tetragonal ditantalum boride (Ta2B) (space group I4/mcm), (101) surface, Ta-terminated, with B beneath by r²SCAN => surface relaxation Δz of the outer Ta atoms (relative to the slab center, outward positive) -0.10 angstrom
trigonal ScRh3Zn2 (space group P-3m1) by r²SCAN => main component Vzz of the EFG tensor at Sc 0.61 ×10²¹ V/m², η of the EFG at Sc 0.00, size of the Sc NMR quadrupolar coupling CQ 3.24 MHz, highest pure quadrupole resonance frequency of scandium 0.694 MHz, main component Vzz of the EFG tensor at Zn -0.42 ×10²¹ V/m², η of the EFG at Zn 0.00
rhombohedral AgTeSe (space group R3m) by r2SCAN+rVV10 => shortest Te–Se bond length 2.51 angstrom, shortest Ag–Se bond length 2.74 angstrom
Tl3AsS3 (space group R3m) by r2SCAN and r2SCAN+rVV10 => static dielectric constant 22.4
trigonal VMoGaC (space group P-3m1) by r²SCAN => shortest V–C bond length 2.03 angstrom, shortest Mo–C bond length 2.11 angstrom, shortest V–Ga bond length 2.69 angstrom
K2B12F12 (space group C2/c) by r²SCAN => rigidity modulus 8.7 GPa, elastic modulus 22.1 GPa, Poisson ratio (ν) 0.27, density 2.18 g/cm^3, bulk modulus 15.3 GPa, A^U 0.91
cubic TmRh3C (space group Pm-3m) by r²SCAN => wavelength of the dip in reflectivity 740 nm, dip reflectance 48 %
tetragonal MnZn8 (space group I4/mmm) by r²SCAN => max. atomic-sphere spin moment ms 3.65 μ_B
Y2Ir2In (space group Immm), -3% biaxial strain in the (100) plane by GGA-PBEsol (remark: without LO-TO splitting) => highest optical phonon frequency at Γ 206 1/cm
non-crystalline In2O3–SnO2 (50.4 mol% In2O3, 49.6 mol% SnO2) by r2SCAN with HSE06's shift (remark: a learned potential made the glass) => refractive index n at λ = 633 nm 2.125
Fm-3m Pt(111) on P-3m1 Ag2BaS2(0001) by r2SCAN+rVV10 => d_min (film–substrate) 2.38 angstrom, interface dipole potential 1.13 eV
full-Heusler MnCo2Si, -1% (111) biaxial strain by PET-OMat-S (machine-learned potential) => mean atomic volume 11.0 Å³ per atom; vs experiment: unstrained MnCo2Si (Fm-3m): volume 11.09 Å³/atom (diffraction)
tetragonal La2Sn3 (space group P4/mbm) by r²SCAN => number of 5d electrons per lanthanum atom in filled states 2.1, occupied La 5d band center relative to the Fermi level -2.13 eV, number of 4f electrons per lanthanum atom in filled states 0.1, occupied La 4f band center relative to the Fermi level -1.47 eV, number of 5s electrons per tin atom in filled states 1.4, occupied Sn 5s band center relative to the Fermi level -7.27 eV
monoclinic La4IrAsS2 (space group P2/m) by r2SCAN+rVV10 => elastic tensor component C46 1.3 GPa
triclinic C12H12ClCuN4O4S4 (space group P-1) by r2SCAN+rVV10 => electron effective mass along a direction 9° from [110] 6.5 m₀, electron effective mass along a direction 10° from [1−10] 11 m₀
orthorhombic YIr3Si2 (space group Imma) by r²SCAN (remark: metallic, and in good metals electrons carry most of the heat) => bulk/shear modulus ratio 1.89, longitudinal wave speed cL 5.45 km s⁻¹, shear wave velocity 3.03 km s⁻¹, average sound velocity 3.38 km s⁻¹, Debye temperature (ΘD) 399 K, minimum lattice thermal conductivity κ_min 1.0 W m-1 K-1
monoclinic ScWB2 (space group P2/c) by r²SCAN => imaginary dielectric function ε2 (interband only) at 3 eV 17, imaginary dielectric function ε2 (interband only) at 5 eV 9.9
rhombohedral TiNb2Si2C5 (space group R3m), same cell size and shape as HfNb2Si2C5 by PET-OMat-S (machine-learned potential) (remark: without LO-TO splitting) => highest optical phonon frequency at Γ 722 1/cm
monoclinic Y6SbTe5 (space group C2/m) by r2SCAN+rVV10 => real dielectric function ε1(633 nm) 0.24, imaginary part of the dielectric function at 633 nm 2.6
triclinic AgPtF6 (space group P-1) by r²SCAN => m*_DOS (electrons) 12 m₀, effective density of states at the conduction band edge at 300 K 1.1e+21 cm^-3, energy separation to the next conduction band of the same spin 0.01 eV, energy separation to the opposite-spin conduction band minimum 2.33 eV, hole mass 3.2 m₀, density-of-states mass md* for holes 3.1 m₀
tetragonal NiPt5In2 (space group I4/mmm) by r²SCAN => rigidity modulus 76 GPa, elastic modulus 205 GPa
Ru2Si(010) (Pnma) grown on Ba4As2O(001) (I4/mmm) by r2SCAN+rVV10 => d_min (film–substrate) 2.49 angstrom, interface dipole potential 2.98 eV
tetragonal Cs2Eu2PAs (space group P4mm) by MACE-MPA-0 (machine-learned potential) => lowest Γ-point phonon frequency excluding acoustic modes (imaginary reported as negative) 37.47 1/cm
CaAl2O4 (space group P21/m) by r²SCAN => mean atomic volume 10.3 Å³ per atom; vs experiment: CaAl2O4 (P21/c): volume 12.76 Å³/atom (diffraction)